PBEsol gives ScRhSnAl4 in P4/mmm, no. 123 ((100) plane strained biaxially by +1%) a volume of 17.9 A^3/atom.

r2SCAN gives Ni3IrGe2 in Pmc21, no. 26 a volume of 12.4 A^3/atom.

r2SCAN+rVV10 gives ZrS2Cl2 in C2/m, no. 12 a volume of 23.4 A^3/atom.

PBEsol predicts that Y2Sc2AlN5 in R3m, no. 160 (ε_[1-100] = -1%, uniaxial) has a volume of 11.8 A^3/atom.

r2SCAN gives layered LiNbO2 a volume of 9.5 A^3/atom. In experiments on it, the volume is 9.66 Å³/atom (diffraction).

SCAN predicts that Fr2KAlCl6 in Fm-3m, no. 225 has a volume of 30.2 A^3/atom.

HSE06+D3(BJ) predicts that PtNO2F6 in Cmmm (at 1.5 GPa) has a volume of 12.6 A^3/atom.

SevenNet-l3i5 (machine-learned potential) gives Sr2ZrIrO6 in C2/m, no. 12 a volume of 13.5 A^3/atom.

PET-OMAD-S (machine-learned potential) predicts that Al4As3Sb in P-4m2, no. 115 has a volume of 24.4 A^3/atom.

AM05 predicts that A15 Cr3Ir ((001) plane strained biaxially by +3%) has a volume of 12.5 A^3/atom. In experiments on unstrained Cr3Ir (Pm-3n), the volume is 12.85 Å³/atom (diffraction).

r2SCAN+U gives PbNi6O7 in P4/nmm, no. 129 a volume of 10.8 A^3/atom.

r2SCAN+rVV10 predicts that C4H8Cl4O2Te in Cmcm, no. 63 has a volume of 13.0 A^3/atom.